Calculated properties

Formula; Symmetry; Theory; Remark; Formation energy [eV/atom]; lab value
IrNi2Ba; R-3m; r²SCAN; -; -0.13; -
MoGdO4Br; P-1; r²SCAN; -; -2.61; -
Sn3GaSr2; Pmm2; r²SCAN; -; -0.51; -
YInSc3N5; Imm2; r2SCAN+SOC; -; -1.65; -
Ni2O(BO3); Pnma; r2SCAN+U; -; -1.68; -
InAu5Al; P4/mmm; GGA-PBEsol; -; -0.22; -
IrCo6Fe5; Cmmm; r²SCAN; -; -0.17; -
GaIn4N5; R-3m; r2SCAN+D3(BJ); -; -0.01; -
CsFeS2O8; P-3; r2SCAN+U; -; -1.80; -
KGeO2H; Cmcm; r²SCAN; -; -1.03; -
TbErP2O8; I-4m2; r²SCAN; -; -3.32; -
antiperovskite La3InO; Pm-3m; r2SCAN+rVV10; -; -1.63; -
VCrMnO6; P-42_1m; HSEsol; -; -2.16; -
Li2GeO3; Cmc21; HSE06+D3; -; -2.11; -
Zr2SbP; P6_3/mmc; r²SCAN; -; -1.29; -
RbSrAsCl6; P312; r2SCAN+rVV10; -; -1.82; -
Pb2NaLiCl6; R3; GGA-PBEsol; -; -1.45; -
AuCuTe2; P3m1; HSE; -; 0.02; -
Ba3Ca3As2P4; P-62m; r2SCAN+rVV10; -; -1.26; -
AuSO4; I-4; GGA-PBEsol; -; -0.79; -
K2S5; C2/m; DFT-LDA; doubtful: it includes the strain energy of another functional's geometry; -0.68; K2S5 (P212121): formation enthalpy -0.6944 eV/atom (powder, 298.15 K, National Bureau of Standards selected value from evaluated thermochemical measurements)
In4Ni5Mn; P4/mmm; r²SCAN; doubtful: it includes the strain energy of another functional's geometry; -0.14; -
AuTi3; P4/mmm; r²SCAN; -; -0.26; -
Sn4PtIr; P4/mmm; r²SCAN; -; -0.39; -